DFT results

HSE06 hybrid DFT run on Sc4TeSe5 (No. 5), +1.2% uniaxial deformation along [100] finished: mean atomic volume = 25 Å3/atom
GW (G0W0 from r2SCAN) run on MnBr2 (No. 164) finished: theoretical direct gap Eg^dir = 5.40 eV, theoretical Eg (with SOC) = 5.09 eV, renormalisation factor Z at the valence-band maximum = 0.79, quasiparticle residue at the bottom of the conduction band = 0.75 [lab value: MnBr2 (P-3m1): band gap 4.4 eV (film, 1 layer, 1.7 K, scanning tunnelling spectroscopy), band gap 5.1 eV (film, 2 layers, 1.7 K, scanning tunnelling spectroscopy)]
r2SCAN meta-GGA run on CuScS2 (No. 12) finished: E(VB) − E(VB−1) = 0.00 eV
PET-MAD-S 1.6 (machine-learned potential) run on LaNi2Si2 (100) (No. 129), 8.1 Å thick finished: surface energy σ = 1.4 J/m^2
HISS run on CaWO4 (No. 88), strained +3.38% in shear between [110] and [001] (remark: without LO-TO splitting) finished: ω_max(Γ) = 979 cm^-1 [lab value: unstrained CaWO4 (I41/a): highest zone-centre phonon 910 cm⁻¹ (spontaneous Raman)]
r2SCAN+rVV10 run on MgZnSe2 (Cm), (30-1) surface, ending in MgZnSe2 over MgZnSe2 finished: surface energy γ̄ (mean of top and bottom surfaces) = 0.59 J/m^2, half the trace of the mean surface stress tensor (tensile positive) = 0.3 N/m
r2SCAN meta-GGA run on Ni15Al4Si (No. 123) finished: mean atomic volume = 11 Å3/atom
HSE06 hybrid DFT run on RaCaCl4 (P2/c) finished: theoretical direct gap Eg^dir = 6.57 eV, theoretical Eg (with SOC) = 6.53 eV, theoretical minimum direct band gap with spin-orbit coupling = 6.53 eV
r2SCAN+rVV10 run on Ni3RuSb3 (No. 9) finished: density = 9.40 g cm⁻³, energy relative to competing phases = 59 meV per atom, cohesive energy per atom = 4.43 eV/atom, density of states at the Fermi level = 0.60 per eV per atom
r2SCAN meta-GGA run on CN (Pnnm), +0.5% uniaxial strain along [010] finished: minimum optical phonon frequency ω_min at the Γ point (imaginary modes negative) = 299.7 cm^-1
HSE06 hybrid DFT run on AlBO3 (No. 182) finished: theoretical direct gap Eg^dir = 5.93 eV
r2SCAN meta-GGA run on In3GaAs3Sb (No. 25), Si_{As} defect (next to 2 Ga and 2 In), substituted fraction x = 1/12 (remark: doubtful) finished: ΔE_sub = 1.4 eV
r2SCAN meta-GGA run on ScCoZn (No. 62) finished: theoretical E_gap = 0.0 eV
HSE06 hybrid DFT run on NdPaC2 (No. 166) (remark: 4f levels left out) finished: theoretical E_gap = 0.1 eV
AM05 run on SrRuPb2O6 (No. 14) finished: density of states within about 0.4 eV of the Fermi energy = 0.412 states/eV per atom, spin polarisation near the Fermi level = 9.09 %, highest spin magnetic moment among all atomic sites = 1.020 μ_B
MACE-MPA-0 (machine-learned potential) run on Ta4CO2N (No. 123) (remark: doubtful: it relaxed to a cell whose proportions differ from the given one's by over 8%) finished: bulk modulus = 347 GPa
r2SCAN+U run on BaMn2V2O8 (No. 148) finished: total magnetic moment per atom = 0.0 μ_B/atom
r2SCAN meta-GGA run on ZrIr (Cmcm) finished: ⟨V_Bader⟩(Zr) = 12.7 Å³, ⟨V_Bader⟩(Ir) = 23.9 Å³
r2SCAN meta-GGA run on CaPt4Ga6 (No. 187) finished: single-crystal elastic constant C11 = 172 GPa, single-crystal elastic constant C12 = 118 GPa, single-crystal elastic constant C13 = 122 GPa, single-crystal elastic constant C33 = 160 GPa, single-crystal elastic constant C44 = 46.2 GPa
r2SCAN meta-GGA run on CsCl-type TmMg (remark: metallic, and in good metals electrons carry most of the heat) finished: B/G = 1.69, compressional wave velocity = 3.70 km s⁻¹, transverse sound velocity = 2.13 km s⁻¹, mean sound velocity vm = 2.37 km s⁻¹, ΘD = 237 K, κL,min = 0.50 W m⁻¹ K⁻¹
r2SCAN meta-GGA run on YCoIn (No. 12) finished: single-crystal elastic constant C44 = 51.5 GPa, single-crystal elastic constant C55 = 45.3 GPa, single-crystal elastic constant C66 = 58.1 GPa, single-crystal elastic constant C15 = 11.6 GPa, single-crystal elastic constant C25 = 2.0 GPa, single-crystal elastic constant C35 = -7.4 GPa
AM05 run on W2CoCu (No. 25) finished: density of states within about 0.2 eV of the Fermi energy = 0.791 states/eV per atom, average Fermi velocity = 3.278 10⁵ m/s
HSE06 hybrid DFT run on Na2Li2NiF6 (No. 162) finished: theoretical direct gap Eg^dir = 6.60 eV
MACE-MPA-0 (machine-learned potential) run on CuAgCdGeSTe3 (No. 1) finished: mean atomic volume = 29 Å3/atom
DFT (PBEsol) run on Y2ScNi9 (No. 166) finished: mean atomic volume = 13 Å3/atom
r2SCAN meta-GGA run on CuNi2Te4 (No. 227) finished: plasma frequency = 3.50 eV, root-mean-square Fermi velocity = 4.67 ×10⁵ m/s, λ × ρ0 = 19.7 ×10⁻¹⁶ Ω m²
r2SCAN meta-GGA run on CdIr2Sn2 (P-3m1), +3% biaxial strain in the (0001) plane, other dimensions held finished: minimum optical phonon frequency ω_min at the Γ point (imaginary modes negative) = 58.61 cm^-1
r2SCAN meta-GGA run on LaHfAs2 (No. 166) finished: interband contribution to ε2 at 0.5 eV = 14, interband contribution to ε2 at 0.75 eV = 10, interband contribution to ε2 at 1 eV = 6.2, interband contribution to ε2 at 1.25 eV = 5.8, interband contribution to ε2 at 1.5 eV = 5.3, interband contribution to ε2 at 2 eV = 7.9
r2SCAN meta-GGA run on Zr25Pd27Sn26 (No. 146) finished: density = 8.20 g cm⁻³, cohesive energy per atom = 5.14 eV/atom, density of states at the Fermi level = 0.341 per eV per atom
GW (G0W0 from r2SCAN) run on BaCu2O2 (No. 141), at the lattice parameters of SrCu2O2 finished: theoretical E_gap = 1.9 eV
r2SCAN+U shifted to the HSE06 gap run on KCeVWO6 (No. 8) finished: theoretical excess of the optical onset over the energy gap = 0.36 eV, E_onset (direct absorption, α = 10/μm) = 1.64 eV, direct contribution to the absorption coefficient at 589 nm = 61 per μm, photovoltaic efficiency limit of a 0.5 μm film from direct optical transitions = 22.6 %
r2SCAN meta-GGA run on RhPd2Pt2 (No. 12) finished: Fermi-level density of states = 1.23 per eV per atom